Computed values

Compound & Space group & System & Functional & Remark & Result & experimental value \\
\hline
gallium monobromide & C2/m & - & r²SCAN+rVV10 & - & CB effective mass m$_n$* within the layers 0.41 m_0; DOS effective mass m$_d$* of the conduction band 0.51 m_0; electron effective density of states (Nc) at room temperature 9e+18 cm^-3; energy difference between the first and second conduction bands 0.57 eV; effective mass of a hole (m*$_h$) 0.19 m_0; effective hole mass in the layer plane 0.13 m_0 & - \\
Ta$_4$Nb$_2$C$_5$ & C2/m & - & r2SCAN & - & formation energy from the elements -0.71 eV/atom & - \\
Bi$_3$BO$_6$ & Pnma & - & r2SCAN & - & formation energy from the elements -1.56 eV/atom & - \\
ZrCr2 & Cmcm & - & r2SCAN & - & √⟨u²⟩ per Cartesian component for Zr at 0 K 0.039 Å; √⟨u²⟩ per Cartesian component for Cr at 0 K 0.044 Å & - \\
CsF$_5$ & P6$_3$/mmc & - & r²SCAN with spin–orbit coupling & - & valence-band spin splitting 0.00 meV; spin-splitting coefficient α$_{VB}$ 0.00 eV Å; CB spin splitting 0.00 meV; spin-splitting parameter α of the conduction band 0.00 eV Å & - \\
InB$_3$AsPSb$_2$ & P1 & - & PBEsol & - & compression modulus 97 GPa & - \\
Ba4GaO & Pmn21 & - & r2SCAN & - & V/N 40.5 Å³ per atom & - \\
TiNbIn$_2$ & P4/mmm & - & AM05 & - & V/N 18.6 Å³ per atom & - \\
Ti$_4$Os$_5$Ge (103) surface & P2$_1$/m & - & r2SCAN & - & surface energy 2.91 J/m2 & - \\
Sn$_5$Se$_7$ & C2/m & - & HSE06 & - & V/N 27.7 Å³ per atom & - \\
MgV$_2$O$_5$ & Cmcm & - & r²SCAN+U & - & specific isochoric heat capacity c$_v$ at T = 298 K 0.697 J/(g K) & - \\
PtTiO$_4$ & Cmmm & temperature: 300, mass of: Pt, mass: 47.9 & Boltzmann equation in r²SCAN+U, with Pt's mass set to 47.9 & - & orientation-averaged phonon thermal conductivity at room temperature from the Boltzmann transport equation using r²SCAN+U and a modified mass for one element 26.98 W m⁻¹ K⁻¹; largest principal value of the r2SCAN+U BTE lattice thermal conductivity tensor at room temperature after mass substitution on one element 43.49 W m⁻¹ K⁻¹; smallest principal value of the lattice thermal conductivity tensor at room temperature from the Boltzmann transport equation with r²SCAN+U and a modified mass for one element 17.50 W m⁻¹ K⁻¹; lattice thermal conductivity anisotropy ratio κ$_{max}$/κ$_{min}$ at room temperature (BTE, r2SCAN+U, one element's mass changed) 2.49; directionally averaged lattice thermal conductivity of the isotopically pure crystal at room temperature from the Boltzmann transport equation using r²SCAN+U, with an altered atomic mass for one element 27.27 W m⁻¹ K⁻¹; average frequency-normalised phonon broadening at room temperature from Boltzmann transport in r2SCAN+U with a modified mass for one element 1.62 % & - \\
TlCuHfSe$_3$ (010) surface & Cmcm & terminated by a half-occupied layer of Tl over 2 Se & r2SCAN & - & surface energy 0.19 J/m2 & - \\
Cd$_3$ZnTe$_4$ (102) surface & I$\bar{4}$2m & terminated by Te over Cd$_3$ZnTe$_2$ & r²SCAN+rVV10 & - & computed surface band gap 1.30 eV & - \\
SrNi$_2$Sn$_2$O$_7$ & I4/mmm & - & r²SCAN+U & - & shortest Sn–O bond length 1.99 Å; shortest Ni–O bond length 2.07 Å; shortest Sr–O bond length 2.89 Å & - \\
BaSr$_3$P$_2$Br$_2$ & Cm & - & r²SCAN+rVV10 & - & effective mass of electrons 0.47 m_0 & - \\
BeO & P42/mnm & -2% uniaxial strain along [110] & PBEsol & - & V/N 7.0 Å³ per atom & unstrained BeO (P42/mnm): volume = 6.97 Å³/atom (diffraction) \\
MgNb$_4$O$_{10}$ & P1 & - & r²SCAN with spin–orbit coupling & The undoped crystal's own electrons and holes change the coefficient by 10 μV/K or more up to 10¹⁹ per cm³ at 600 K and up to 10²⁰ at 900 K, and the second set's often at heavier doping and lower temperature too. Those values, of which some even have their sign reversed, hang on the gap, and on giving electrons and holes the same relaxation time. r2SCAN usually makes a gap too narrow. HSE06 gives these bands a gap of 1.26 eV & thermoelectric power of the undoped crystal along its lowest-resistivity direction at room temperature -165 μV K⁻¹; thermoelectric power of the undoped crystal along its lowest-resistivity direction at 600 K -116 μV K⁻¹; thermoelectric power of the undoped crystal along its lowest-resistivity direction at 900 K -337 μV K⁻¹; intrinsic Seebeck coefficient along the second most conductive axis at room temperature -654 μV K⁻¹; intrinsic Seebeck coefficient along the second most conductive axis at 600 K -376 μV K⁻¹; intrinsic Seebeck coefficient along the second most conductive axis at 900 K -47 μV K⁻¹ & - \\
scandium(III) oxide & C2/m & - & r2SCAN & - & magnetic moment per atom 0.00 μB/atom & - \\
cubic zinc telluride & - & V$_{\mathrm{Te}}$-Al$_{\mathrm{Zn}}$ & HSE06 & the host may rearrange around Al_Zn–v_Te(-1); Al_Zn–v_Te can rearrange into a lower defect; v_Te can rearrange into a lower defect & pairing energy (positive = bound) for (Al$_{\mathrm{Zn}}$–V$_{\mathrm{Te}}$)$^{-1}$ from Al$_{\mathrm{Zn}}^{+1}$ + V$_{\mathrm{Te}}^{0}$ + 2 e⁻ 1.86 eV & - \\
Ba5Au4In & P4/mmm & - & r2SCAN & - & N(E$_F$) including spin-orbit coupling 0.79 per eV per atom & - \\
Li$_2$La$_2$Si$_3$ & Cmcm & - & r2SCAN & - & average interband ε₂ between 800 and 2500 nm 19 & - \\
Mo$_7$Ir & I4/mmm & - & PBEsol & - & elastic modulus C$_{33}$ 423.6 GPa; elastic modulus C$_{44}$ 115.1 GPa; Poisson's ratio (Hill) 0.325; polycrystalline longitudinal elastic wave velocity v$_l$ 6.112 km/s; transverse elastic wave velocity in the polycrystal 3.115 km/s; Debye temperature derived from elastic moduli 419.7 K & - \\
MgPt$_5$ & Cmmm & - & r2SCAN & - & N_5d(E$_F$) of Pt in states/(eV·Pt atom) 0.80 & - \\